Simulation summary

Crystal; Symmetry; System; Functional; Remark; Total magnetic moment per atom [μB per atom]; experiment
LiTl2TiBr6; C2/m; -; r2SCAN+U+rVV10; -; 0.00; -
MnIr2Sn; Fm-3m; on the lattice of MnIr2Ga; PBEsol+SOC; -; 1.16; -
dipotassium imidodisulfonate; C2/c; -; r²SCAN; -; 0.00; -
YInTe2; R-3m; -; r²SCAN; -; 0.00; -
CuV8O20; P2/m; -; r²SCAN; the magnetic order is undecided; 0.03; -
LiCoPdF6; P42nm; -; r2SCAN+U; -; 0.00; -
Fe3Ni; Pm-3n; -; r²SCAN; -; 2.29; -
CuPbMg2O4; Pmm2; -; rev-vdW-DF2; -; 0.07; -
Pt6Ni5Al; C2/m; -; GGA-PBEsol; -; 0.35; -
Zr2O3(CO3); P21/c; -; r2SCAN+rVV10; -; 0.00; -
Tl2Ba2Te3; I213; -; r2SCAN+rVV10; -; 0.00; -
MnRuRhSi; F-43m; -; r²SCAN; -; 0.00; -
PuHfF6; Fm-3m; -; r²SCAN; -; 0.74; -
Zr5B2Te; I4/mcm; -; r²SCAN; -; 0.08; -
monoclinic barium iridium trioxide; C2/m; -; r²SCAN; -; 0.00; net moment 0.006 μB/atom (a weak ferromagnet's, saturated only at 20 T, at 5 K)
K2Y2USe6; C2/m; -; r2SCAN+rVV10; -; 0.00; -
MnSbTe4; C2/m; -; r2SCAN+rVV10; -; 0.49; -
Ba4Ti6CO13; I4/mmm; -; r²SCAN; -; 0.00; -
CrGa; R-3m; -; r²SCAN; -; 0.04; -
Nb6InGa; Pm-3; -; r²SCAN; -; 0.00; -
CsCl-type CoSi; Pm-3m; spins ferromagnetic; WC; -; 0.27; -
IrSb2C3O3F13; P-1; -; r2SCAN+rVV10; -; 0.00; -
NpBr3·6H2O; P2/c; -; r2SCAN+rVV10; -; 0.00; -
Cs2SrPb(CO3)TeF2; P-6m2; -; r²SCAN; -; 0.00; -